Calculated properties

compound  symmetry  case  method  volume per atom [Å³/atom]  experimental value
AlB2-type TaB2  P6/mmm  -  DFT-r2SCAN  9.1  volume = 8.98 Å³/atom (diffraction)
Na3OCl  Pm-3m  +1% biaxial strain in the (001) plane  DFT-PBEsol  18.3  unstrained Na3OCl (Pm-3m): volume = 18.18 Å³/atom (diffraction)
CdHgSeTe  P3m1  -  DFT-PBEsol  31.5  -
Na2ZnGe  F-43m  -  BLYP  20.8  Na2ZnGe (Cmcm): volume = 23.45 Å³/atom (167 K, diffraction)